## rock-salt HgO (space group Fm-3m)
r2SCAN results
cell volume per atom: 14.3 Å^3/atom
experimental value: HgO (Imm2): volume 16.13 Å³/atom (diffraction)

## Li2AgSbS4 (space group I-42m)
optPBE-vdW results
CBM effective mass: 0.29 mₑ